[r²SCAN+rVV10] C2H6MnO6P2 (space group P-1): compression modulus = 59 GPa
[LDA] Sc2H2ClBr3 (space group P3m1): compression modulus = 41 GPa
[r²SCAN] ZrPt8 (space group I4/mmm): compression modulus = 254 GPa
[r²SCAN+rVV10] Cs2Ni3Se4 (space group Fmmm): compression modulus = 28 GPa
[PET-OMat-S (machine-learned potential)] Zr2Au3Ag (space group P4mm): compression modulus = 130 GPa
[r²SCAN] Hf3B4 (space group Immm): compression modulus = 223 GPa
[r²SCAN] D019 YAl3 (space group P63/mmc): compression modulus = 74 GPa
[r²SCAN] Ti5Al11 (space group P4mm): compression modulus = 117 GPa
[r²SCAN] UNCl (space group P4/nmm): compression modulus = 85 GPa
[r²SCAN] Ba7Pt5 (space group C2/m): compression modulus = 32 GPa
[PET-OMAD-S (machine-learned potential)] La4AlPt3Ge4 (space group C2): compression modulus = 93 GPa
[r²SCAN+rVV10] CdZn3BiSb7 (space group P21): compression modulus = 44 GPa
[EAM (force field)] Ni3PtAg5 (space group Imm2): compression modulus = 125 GPa
[r²SCAN] Ta3In2C2 (space group P-3m1): compression modulus = 176 GPa
[r²SCAN] VMnAs2 (space group Pnnm): compression modulus = 80 GPa
[MACE-MPA-0 (machine-learned potential)] TiIrCoAl (space group P4mm): compression modulus = 208 GPa
[r²SCAN+rVV10] Ga2BiSb (space group P-4m2): compression modulus = 50 GPa
[r²SCAN] TaWMo2 (space group Fm-3m): compression modulus = 271 GPa
[PET-OMat-S (machine-learned potential)] Co3CuAl2 (space group P3m1): compression modulus = 141 GPa
[r²SCAN] Hg2V2O7 (space group Pnma): compression modulus = 105 GPa
[PBEsol] LaGaO3 (space group Imma): compression modulus = 179 GPa; vs experimental value: LaGaO3 (Pnma): bulk modulus 165 GPa (second-order Birch-Murnaghan fit to published V-P data)
[r²SCAN+rVV10] C8H12BrNO3 (space group P1): compression modulus = 12 GPa
[r²SCAN] Fe2Au3B (space group P21/m): compression modulus = 162 GPa
[SOGGA] MgSn4Se5 (space group I4/m): compression modulus = 56 GPa